Calculated properties

When HfTaO₄ (#113) is calculated with r2SCAN, the E_f is -3.3 eV/atom. When Y₃CuO₅ (#12) is calculated with r2SCAN, the E_f is -3.2 eV/atom. When Ca₂GaBiP (#11) is calculated with r²SCAN+rVV10, the E_f is -0.9 eV/atom. We ran PET-OMAD-S (machine-learned potential) on ordered In₀.₅Al₀.₅S (#122) (remark: doubtful: it includes the strain energy of another functional's geometry) and found that its E_f is -0.7 eV/atom. We ran r²SCAN+rVV10 on MgZnNiPtS4 (P4/nmm) and found that its E_f is -0.8 eV/atom. When Ca₂In₃Ga₂ (#12) is calculated with r2SCAN, the E_f is -0.4 eV/atom. When MnPt₆Ni (#123) is calculated with r2SCAN (remark: doubtful), the E_f is -0.3 eV/atom. When AlInNb₂O₈ (#3) is calculated with HSE06, the E_f is -2.6 eV/atom. When ordered Ga₀.₈₇₅Al₀.₁₂₅Se (#156) is calculated with r²SCAN+D3(BJ), the E_f is -0.7 eV/atom. When Cr₅NiRh₆ (#71) is calculated with r2SCAN, the E_f is -0.1 eV/atom. When GdZnSi (#187) is calculated with MACE-MPA-0 (machine-learned potential), the E_f is -0.6 eV/atom. We ran r2SCAN on LuZnPO (#166) and found that its E_f is -2.0 eV/atom. When RbTl2U3S8 (R3m) is calculated with r²SCAN+rVV10, the E_f is -1.4 eV/atom. We ran r2SCAN on Ca₄Au₃Sb (#139) and found that its E_f is -0.9 eV/atom. When BaAgSF (#129) is calculated with r2SCAN, the E_f is -2.3 eV/atom. We ran r²SCAN+rVV10 on Sc₂TaS₅ (#13) and found that its E_f is -1.8 eV/atom. When Sr₂Ni₂In (#65) is calculated with r2SCAN, the E_f is -0.1 eV/atom. We ran r²SCAN+U on Zn2FeAlTi2(PO4)6 (R3) and found that its E_f is -2.6 eV/atom. We ran r²SCAN+SOC on ScZr4In (Cmmm) and found that its E_f is -0.2 eV/atom. We ran HSE06 on ZrFe₂Zn₂₀ (#227) and found that its E_f is 0.0 eV/atom. We ran r2SCAN on AlV₂O₄ (#141) and found that its E_f is -2.8 eV/atom. When Heusler Co2TiSn (Fm-3m) is calculated with PBEsol, the E_f is -0.4 eV/atom. In the lab, it shows a formation enthalpy of -154 kJ/mol (powder, 298 K, high-temperature direct synthesis calorimetry). We ran PBEsol on ordered In₀.₆Al₀.₄P (#123) and found that its E_f is 0.0 eV/atom. We ran r2SCAN on Cs₃GaO₃ (#12) and found that its E_f is -1.7 eV/atom.